Crystal & Space group & Case & Theory & Remark & Result & observed \\
\hline
monoclinic ZnWO4(111)/monoclinic ZrO2(11-1) & - & - & r2SCAN+rVV10 & - & separation work 1.63 J/m²; shortest nearest-neighbour distance across the interface 1.97 Å; dipole potential step across the interface 0.83 eV & - \\
NbSe3 & P2_1/m, No. 11 & - & r2SCAN+rVV10 & - & layer-to-layer distance in the crystal 9.51 Å; shortest interlayer contact distance d_min 3.36 Å & - \\
LaGaGe & P6/mmm, No. 191 & - & MS2 & - & average DOS within approximately ±0.2 eV of the Fermi level 0.275 states/eV per atom & - \\
CoIrAsO6 & P-31c, No. 163 & - & r2SCAN+U & - & first moment of the normalized cobalt partial phonon density of states 181 cm⁻¹; first moment of the normalized iridium partial phonon density of states 198 cm⁻¹; first moment of the normalized arsenic partial phonon density of states 269 cm⁻¹; first moment of the normalized oxygen partial phonon density of states 482 cm⁻¹ & - \\
HfTi3Rh2 & P4mm, No. 99 & - & DFT-r2SCAN & - & Hf 5d orbital occupancy per atom 3.1; EF-referenced center of mass of the occupied Hf 5d partial DOS -2.04 eV; Ti 3d orbital occupancy per atom 2.8; EF-referenced center of mass of the occupied Ti 3d partial DOS -1.66 eV; Rh 4d orbital occupancy per atom 8.3; EF-referenced center of mass of the occupied Rh 4d partial DOS -3.38 eV & - \\
BaPt2P3 & P21/c & holes & r2SCAN with spin–orbit coupling & The undoped crystal's own electrons and holes change the coefficient by 10 μV/K or more up to 10¹⁸ per cm³ at 300 K, up to 10²⁰ at 600 K and up to 10²⁰ at 900 K, and the second set's often at heavier doping and lower temperature too. Those values hang on the gap, and on giving electrons and holes the same relaxation time. r2SCAN usually makes a gap too narrow. HSE06 gives these bands a gap of 0.46 eV & thermoelectric power at 300 K and a carrier density of 1e+18 cm⁻³ 261 uV/K; thermoelectric power at 300 K and a carrier density of 1e+19 cm⁻³ 234 uV/K; thermoelectric power at 300 K and a carrier density of 1e+20 cm⁻³ 126 uV/K; thermoelectric power at 300 K and a carrier density of 1e+21 cm⁻³ 53 uV/K & - \\
Sr2Pd4As3 & I-4m2, No. 119 & under 4 GPa pressure & mBEEF & - & cell volume per atom 19.8 Å^3/atom & - \\
C12H10CoN8 & P-1, No. 2 & - & r2SCAN+rVV10 & - & shear modulus G 7.7 GPa; elastic modulus 19.9 GPa; Poisson's ratio 0.29; density ρ 1.75 g/cc; bulk modulus 14.6 GPa; universal elastic anisotropy (AU) 3.2 & - \\
cubic ScAl3(111)/hexagonal WSe2(0001) contact & - & - & r2SCAN+rVV10 with HSE06 band edges & this method failed a lab check: a barrier's change between two metals on one substrate & φBn 0.61 eV; φBp 0.81 eV & - \\
Mg3WO6 & P2_1/c, No. 14 & conduction electrons & HSE06 with spin–orbit coupling & - & thermoelectric power at 300 K and a carrier density of 1e+18 cm⁻³ -622 uV/K; thermoelectric power at 300 K and a carrier density of 1e+19 cm⁻³ -424 uV/K; thermoelectric power at 300 K and a carrier density of 1e+20 cm⁻³ -236 uV/K; thermoelectric power at 300 K and a carrier density of 1e+21 cm⁻³ -95 uV/K & - \\
ScNb3Fe8 & P3m1, No. 156 & - & DFT-r2SCAN & - & ΔEf -0.06 eV atom⁻¹ & - \\
α-PbO2-type GeO2 & - & Ga replacing Ge & r2SCAN with HSE06 band edges & further charges may be stable & 0–0 transition energy for electron capture starting from charge state 0 2.77 eV; dFC (electron capture, initial charge state 0) 1.13 eV; average vibrational quantum for electron capture by a centre of charge 0 62 meV; lower bound on the electron–phonon coupling strength (Huang–Rhys S) for electron capture at defect charge 0 18.2; classical CC-diagram barrier to nonradiative electron trapping by a defect of charge 0 0.60 eV; photoluminescence peak energy for radiative recombination of a conduction-band electron with the defect in charge state 0 1.64 eV & - \\
Pt2Ge & P4/nmm & - & DFT-r2SCAN & - & electric field gradient (EFG) Vzz at germanium nuclei -9.53 ×10²¹ V/m²; asymmetry parameter η of the Ge EFG tensor 0.00; magnitude of CQ(Ge) 45.2 MHz; highest Ge NQR frequency 7.53 MHz & - \\
Na8PbO6 & R-3, No. 148 & - & DFT-HSE06 & - & computed energy gap 2.72 eV & - \\
BaYCuTeSe2 & Cmcm, No. 63 & - & r2SCAN+rVV10 & has imaginary modes & min. phonon freq. (imag. as negative) -25 cm⁻¹; maximum phonon wavenumber 215 cm⁻¹; frequency of the uppermost LO branch as q → 0 215 cm⁻¹ & - \\
titanite-type CaAlSiO4F & - & vacancy on the F sublattice & r2SCAN with HSE06 band edges & - & ZPL position for hole capture by a center of charge 0 4.37 eV; relaxation energy for hole capture in charge state 0 1.87 eV; average vibrational quantum for hole capture by a center of charge 0 65 meV; lower bound on the Huang–Rhys factor S for hole capture in charge state 0 28.6; classical barrier height Eb for nonradiative h⁺ capture at q = 0 0.84 eV; PL band maximum ħω_max for radiative capture of a VBM hole in charge state 0 2.50 eV & - \\
HgZn4Te5 & I-4m2, No. 119 & under 6 GPa pressure & DFT-r2SCAN & - & lowest Γ-point phonon frequency excluding acoustic modes (imaginary reported as negative) 10.38 cm⁻¹ & - \\
Cd5Mn3Cl16 & Cm, No. 8 & - & r2SCAN+U+rVV10 & - & average volume of cadmium atoms by Bader partitioning 15.7 Å3; average volume of manganese atoms by Bader partitioning 11.3 Å3; average volume of chlorine atoms by Bader partitioning 29.1 Å3 & - \\
CaRh4Ge2 & P4_2/mnm, No. 136 & - & DFT-r2SCAN & - & L* (CIELAB colour) 82; a* coordinate in CIELAB color space -2; CIE b* 0.00; C*ab 2 & - \\
CoU2O6 & P321, No. 150 & calculated at 600 K & r2SCAN+U & - & median phonon mean free path for heat conduction 24 nm; median group velocity of heat-carrying phonons 2.3 km/s; median lifetime of the phonons responsible for heat conduction 8.8 ps & - \\
B2 ZrCo & - & - & DFT-r2SCAN & - & cell volume per atom 16.5 Å^3/atom & volume = 16.09 Å³/atom (diffraction) \\
VRuPt2 & P4/mmm, No. 123 & - & DFT-r2SCAN & - & Curie temp. 466 K; magnetic transition temperature (MFA) 575 K; Curie–Weiss θ 575 K; width of the magnon spectrum 421 meV & - \\
KBaY(BO3)2 & R3m, No. 160 & - & DFT-HSE06 & - & computed energy gap 5.79 eV & - \\
MgPd9Ga2 & P4/mmm, No. 123 & - & DFT-r2SCAN & metallic, and in good metals electrons carry most of the heat & B/G ratio 4.06; vl 4.56 km/s; transverse acoustic velocity 1.96 km/s; average acoustic velocity 2.22 km/s; θ_Debye 269 K; minimum lattice contribution to the thermal conductivity 0.78 W m-1 K-1 & - \\